* RbGaC2O6 (R-3): optB86b-vdW atomic volume 12.7 Å^3/atom
* CaAlSiO4(OH) (P212121), at 600 K: DFT-r2SCAN third-order force as a percentage of the second-order force for classical thermal displacements 19, 100 × τ_4ph⁻¹/τ_total⁻¹ for heat-carrying modes 8, coherence contribution to lattice thermal conductivity in percent 23
* tetragonal In5P4Sb (I-4m2, #119), -1.5% uniaxial strain parallel to [001]: PBE0 calculated band gap E_g 1.37 eV
* tetragonal SrAuCuSi2 (I-4m2, #119), +1.6% uniaxial strain parallel to [001]: DFT-HSE06 lowest Γ-point phonon frequency excluding acoustic modes (imaginary reported as negative) 77.15 cm^-1
* trigonal MgYAu2Cd2 (P-3m1, #164), +1.5% (0001) biaxial strain: PET-MAD-S 1.6 (machine-learned potential) atomic volume 21.4 Å^3/atom
* orthorhombic La4Se3O4 (Amm2, #38): DFT-HSE06 calculated direct gap E_g,dir 2.105 eV [expt.: band gap = 1.9 eV (powder, diffuse reflectance)]
* tetragonal copper tungsten sulfide (P-42m, #111), 300 K: r2SCAN+rVV10 median mean free path of heat-carrying phonons 54 nm, median speed of heat-carrying phonons 2.3 km/s, τ_median of heat-conducting phonons 23 ps
* tetragonal GeV2O6 (P4_2/mnm, #136), ion: O, by: vacancy, directions: 1: HSE06 (on a learned potential's structures, which DFT didn't relax again where its forces were small, with any size correction from that potential's own relaxations, and in HSE06's lattice) (remark: here with no correction for the supercell's size) activation energy for oxygen migration by the vacancy mechanism along the most favourable path, calculated with HSE06 1.20 eV
* tetragonal Ti4VGa3 (I4/mcm, #140): DFT-r2SCAN (ρλ)_max (worst transport axis) 53.7 ×10⁻¹⁶ Ω m², spin polarization of the current 18 %
* orthorhombic CaB4S7 (Pmn2_1, #31): r2SCAN shifted to the HSE06 gap a-axis refractive index at 589 nm 2.55, refractive index for 589 nm light polarised parallel to the b-axis 2.51, real part of the refractive index for E ∥ c at 589 nm 2.54
* tetragonal In2Ga3N5 (I-4m2, #119): DFT-PBEsol (remark: doubtful) reciprocal of the direction-averaged inverse hole effective mass 0.177 m0
* orthorhombic LaYCoCu (Amm2, #38): DFT-r2SCAN shear modulus of elasticity 20.7 GPa, modulus of elasticity in tension 55.0 GPa, transverse contraction ratio 0.33, mass density 6.44 g/cm³, modulus of hydrostatic compression 53.6 GPa, universal anisotropic index 0.14
* Hf3Pd4In (P4/mmm): DFT-r2SCAN N(E_F) 0.70 per eV per atom
* Sc3SbIn2F14 (Imm2): HSE06+BSE electron–hole binding energy of the lowest direct excitonic state 1.010 eV, optical gap (lowest bright exciton) 4.273 eV, real part of the complex refractive index at 589 nm with excitonic effects 1.877
* Cu2GaAlSe2S2 (C2), (110) surface, ending in Cu over S, Cu, Se and Ga, from the bulk band edges: DFT-HSE06 surface EA 3.74 eV
* ZnCr5S8 (I-4m2), at 600 K: DFT-r2SCAN wavenumber below which vibrational modes carry 50% of the heat current 58 cm^-1, wavenumber below which vibrational modes carry 90% of the heat current 160 cm^-1
* rhombohedral barium hypomanganate (R-3m, #166): r2SCAN+U calculated band gap E_g 2.13 eV
* cubic red copper oxide (Fd-3m, #227): DFT-r2SCAN (remark: has imaginary modes; without LO-TO splitting) highest Γ-point phonon frequency 690 cm^-1 [expt.: Cu2O (Pn-3m): highest zone-centre phonon = 79 meV (Γ4- (Γ15-) mode)]
* beta-salt of tartar (C2/c, #15), hole carriers: HSE06 + SOC (remark: The holes are so heavy that they may hop rather than move in bands, which the calculation assumes) thermoelectric power at 300 K and a carrier density of 1e+18 cm⁻³ 773 μV/K, thermoelectric power at 300 K and a carrier density of 1e+19 cm⁻³ 574 μV/K, thermoelectric power at 300 K and a carrier density of 1e+20 cm⁻³ 376 μV/K, thermoelectric power at 300 K and a carrier density of 1e+21 cm⁻³ 181 μV/K
* beta-dibarium titanate(010) surface, terminated by a half-occupied layer of Ba2O2, with Ba, 2 O, Ti, O, O, Ti, 2 O, Ba and Ba2O2 beneath, from the bulk band edges: DFT-HSE06 surface EA -0.55 eV
* fcc metallic silver, neutral vacancy, Ag-rich: DFT-r2SCAN formation energy before relaxation 0.91 eV, total magnetic moment change ΔM 0.0 μ_B
* Gd3Si2O6Cl5 (C2/m): r2SCAN shifted to the HSE06 gap n_∞ 1.69, high-frequency relative permittivity 2.87, index of refraction at 589 nm 1.71, long-wavelength refractive-index anisotropy 0.040, Δn(589 nm) 0.044, reciprocal dispersive power 57
* TaNb2Mo3 (Cmm2): SevenNet-l3i5 (machine-learned potential) heat of formation -0.10 eV per atom
* Nd2TeS2 (P-3m1), (01-11) surface, ending in S over Nd, from the bulk band edges: DFT-HSE06 (remark: 4f levels left out) valence band maximum below the vacuum level 5.68 eV